Simulation summary

According to r2SCAN+D4, rock-salt sodium fluoride (-3% uniaxial strain along [110]) has a calculated min. direct gap of 7.445 eV. In experiments on unstrained NaF (Fm-3m), the band gap is 11.5 eV.
At the HSE06@PBE level, defect chalcopyrite HgAl2Se4 (space group I-4) shows a calculated min. direct gap of 2.393 eV.
At the HSE06@PBE level, AsB3PSb (space group Imm2) shows a calculated min. direct gap of 1.181 eV.
According to HSE06 hybrid DFT, pyrite-type magnesium ditelluride has a calculated min. direct gap of 1.775 eV.
At the GW (G0W0 from PBE) level, cubic perovskite barium titanium oxide (+2% uniaxial strain along [001], other dimensions held) shows a calculated min. direct gap of 3.153 eV. Measurements on unstrained BaTiO3 (Pm-3m) find a band gap of 3.41 eV (thermal gap from high-temperature equilibrium conductivity (above 600 C), conductivity minimum vs PO2).
At the HSE06@PBE level, nitratine (NaNO3) (space group R-3c) shows a calculated min. direct gap of 5.516 eV.
According to HSE06@PBE, Ca3BN3 (space group P4/mmm) has a calculated min. direct gap of 1.637 eV.
According to HSE06@PBE, a two-dimensional crystal of Sb2SeTe2 (space group R3m) (2 layers) has a calculated min. direct gap of 0.637 eV. In experiments on bulk Sb2SeTe2 (alloy, R-3m), the band gap is 0.42 eV (98 K, FTIR).
At the DFT (PBEsol) level, strontium nitride iodide (space group R-3m) shows a calculated min. direct gap of 1.839 eV.
At the r2SCAN meta-GGA level, silicon carbide (space group R-3m) shows a calculated min. direct gap of 2.120 eV. Measurements on SiC (3C, F-43m) find a smallest direct gap of 6.0 eV (298 K).
At the DFT (PBEsol) level, rhombohedral aluminium carbide (at 12 GPa) shows a calculated min. direct gap of 1.931 eV.
At the GW (G0W0 from PBE) level, SSeZn2 (space group P-4m2) shows a calculated min. direct gap of 2.672 eV.
At the PBE0@PBE level, the (101) face of CaF4Sr (space group P4/mmm) (12.9 Å film) shows a calculated min. direct gap of 9.245 eV.
At the HSEsol level, 3R-copper gallium oxide (+2.4% uniaxial strain along [0001]) shows a calculated min. direct gap of 3.535 eV. In the lab, unstrained CuGaO2 (Pna21) shows a band gap of 1.47 eV (powder, diffuse reflectance absorption edge).
At the HSE06@PBE level, AIS (space group I4/mcm) shows a calculated min. direct gap of 1.248 eV. When AgInS2 (chalcopyrite, I-42d) is measured, the band gap is 1.91 eV (300 K, direct, unpolarised light, photoconductivity).
At the HSE06 hybrid DFT level, Ge5Si7 (space group P3m1) (+2% uniaxial strain along [1-100], other dimensions held) shows a calculated min. direct gap of 0.857 eV.
At the GW (G0W0 from PBE) level, WZ gallium(III) arsenide (-1% biaxial strain in the (10-10) plane) shows a calculated min. direct gap of 1.202 eV. When unstrained GaAs (F-43m) is measured, the band gap is 1.43 eV (bulk).
According to DFT-LDA, anhydrite (calcium sulphate) (-0.8% uniaxial strain along [100]) has a calculated min. direct gap of 6.656 eV.
According to DFT (PBEsol), beta-cristobalite silicon dioxide (space group I-42d) (+3% biaxial strain in the (001) plane) has a calculated min. direct gap of 5.700 eV. In the lab, unstrained SiO2 (P42/mnm) shows an optical gap of 8.75 eV (single crystal, 290 K, optical absorption threshold).
At the GW (G0W0 from LDA) level, wurtzite InP (space group P63mc) (+2.25% shear strain between [11-20] and [1-100]) shows a calculated min. direct gap of 0.960 eV. Experimentally, InP (P63mc) has a band gap of 1.42 eV (nanostructure, 300 K, photoluminescence).
According to LDA (VWN), Mg2O3Zn (space group P-3m1) (-3.6% uniaxial strain along [0001]) has a calculated min. direct gap of 3.177 eV.
At the HSE06 hybrid DFT level, CsLaS2 (space group R-3m) shows a calculated min. direct gap of 3.468 eV.
According to GW (G0W0 from PBE), HfNiSi (space group F-43m) (at 2 GPa) has a calculated min. direct gap of 1.922 eV.
At the rSCAN level, half-Heusler AlLiSi (at 10 GPa) (remark: doubtful: the gap is so narrow that the bands may be crossed or inverted) shows a calculated min. direct gap of 1.937 eV.